r2SCAN predicts that a (1 1 3) slab of FePd6Au [P4/mmm] has a work function of 4.96 eV. r2SCAN gives the (114) surface of TaCo2Al5 [I4/mmm] (no spin) a work function of 4.69 eV. r2SCAN gives the (101) surface of InAsS4 [I-4] (remark: may be polar) a surface energy of 0.34 J/m². r2SCAN gives Ti2InSb3 [P-4m2] an elastic constant (C11) of 151 GPa, an elastic constant (C12) of 60.3 GPa, an elastic constant (C13) of 47.6 GPa, an elastic constant (C33) of 170 GPa, an elastic constant (C44) of 38.1 GPa and an elastic constant (C66) of 88.2 GPa. r2SCAN+rVV10 with HSE06 band edges predicts that Cl_S in AgScP2S6 [P-31c] has a zero phonon line (electron capture at charge +1) of 1.49 eV and a classical barrier to nonradiative capture (electron capture at charge +1) of 0.08 eV. r2SCAN gives Li2BaMg2Ge2 [R-3m] an interband ε2 (3 eV) of 17 and an interband ε2 (5 eV) of 6.2. r2SCAN gives Ta8Rh [R-3] a density of 16.38 g/cm³, an energy above competing phases of 29 meV/atom, a cohesive energy of 7.82 eV/atom and a states at Fermi level of 0.85 per eV per atom. r2SCAN and r2SCAN+rVV10 gives CsPrZnTe3 [Cmcm] a static dielectric constant of 12.2. PET-MAD-S 1.6 (machine-learned potential) predicts that LiMoOsGa [F-43m] has a lowest optical phonon at the zone centre (negative if imaginary) of 176.9 cm⁻¹. r2SCAN+rVV10 shifted to the HSE06 gap gives PbS2 [Pnnm] a calculated onset above band gap of 0.58 eV, an onset of direct absorption at 10 per μm of 1.71 eV, a direct absorption at 589 nm of 20 per μm and an efficiency of an ideal solar cell 0.5 μm thick by direct absorption of 16.7 %. r2SCAN gives Sn_Hf-O_i in monoclinic HfO2 [P2_1/c] (remark: the host may rearrange around Sn_Hf–O_i(-4)) a transition level above valence band (-2/-4) of 3.91 eV. r2SCAN + SOC predicts that InTe [R3m] (remark: The undoped crystal's own electrons and holes change the coefficient by 10 μV/K or more up to 10¹⁸ per cm³ at 900 K, and the second set's often at heavier doping and lower temperature too. Those values hang on the gap, and on giving electrons and holes the same relaxation time. r2SCAN usually makes a gap too narrow. HSE06 gives these bands a gap of 0.90 eV) has a undoped Seebeck coefficient (a, 600 K) of -377 μV/K, a undoped Seebeck coefficient (a, 900 K) of -294 μV/K, a undoped Seebeck coefficient (c, 600 K) of 251 μV/K and a undoped Seebeck coefficient (c, 900 K) of 167 μV/K. HSE06 + SOC gives valence-band holes in Cs3CdH5 [I4/mcm] a highest power factor over relaxation time (300 K) of 3.6 ×10¹⁰ W/(m K² s), a highest power factor over relaxation time (600 K) of 9.7 ×10¹⁰ W/(m K² s) and a highest power factor over relaxation time (900 K) of 16 ×10¹⁰ W/(m K² s). r2SCAN predicts that Cr5MnRh6 [Cmmm] has a mean Bader basin volume (Cr) of 10.4 Å³, a mean Bader basin volume (Mn) of 10.7 Å³ and a mean Bader basin volume (Rh) of 16.8 Å³. r2SCAN+U predicts that Sr10Cu5WMo4O30 [C2/m] has a nearest neighbours (Mo–O) of 1.91 Å, a nearest neighbours (W–O) of 1.92 Å, a nearest neighbours (Cu–O) of 1.97 Å and a nearest neighbours (Sr–O) of 2.62 Å. r2SCAN+rVV10 predicts that Nb6TeSe2 [C2/m] has a states at the Fermi level per eV per atom of its element (Nb 4d) of 0.86, a states at the Fermi level per eV per atom of its element (Te 5s) of 0.019, a states at the Fermi level per eV per atom of its element (Te 5p) of 0.23 and a states at the Fermi level per eV per atom of its element (Se 4p) of 0.13. r2SCAN+U gives V6O11 [P-1] a volume of 10.1 Å³ per atom. Experimentally, it has a volume of 10.00 Å³/atom (diffraction). r2SCAN gives TiTa2Sn [Cmcm] a plasma frequency of 2.48 eV, a rms Fermi velocity of 2.21 ×10⁵ m/s, a resistivity times mean free path of 19.3 ×10⁻¹⁶ Ω m², a lowest plasma frequency of 1.84 eV, a highest plasma frequency of 3.00 eV and a resistivity times mean free path along best axis of 13.8 ×10⁻¹⁶ Ω m². r2SCAN predicts that Pt2In14Ga3O8F15 [R-3] has a mean on site force constant (Pt) of 308 N/m, a mean on site force constant (In) of 159 N/m, a mean on site force constant (Ga) of 343 N/m, a mean on site force constant (O) of 191 N/m and a mean on site force constant (F) of 94 N/m. PET-OMat-S (machine-learned potential) gives CoPtGe2Si2 [R-3m] a lowest optical phonon at the zone centre (negative if imaginary) of 68.30 cm⁻¹. BEEF-vdW, with its ensemble's spread predicts that NbAu2 [P6/mmm] has a formation energy of -0.06 eV per atom. PET-OMAD-S (machine-learned potential) predicts that Hf3BN2 [Immm] has a lowest optical phonon at the zone centre (negative if imaginary) of 123.2 cm⁻¹. r2SCAN gives Pd6Au3Ga [P2_1/m] an electrons per atom (filled shells, Pd 4d) of 9.4, a band centre from the Fermi level (filled shells, Pd 4d) of -2.38 eV, an electrons per atom (filled shells, Au 5d) of 9.7, a band centre from the Fermi level (filled shells, Au 5d) of -3.95 eV, an electrons per atom (filled shells, Ga 4s) of 1.1 and a band centre from the Fermi level (filled shells, Ga 4s) of -7.08 eV. r2SCAN predicts that Cs2Ga3(As3O10)(AsO4)2 [C2/c] has an electron effective mass of 0.49 electron masses.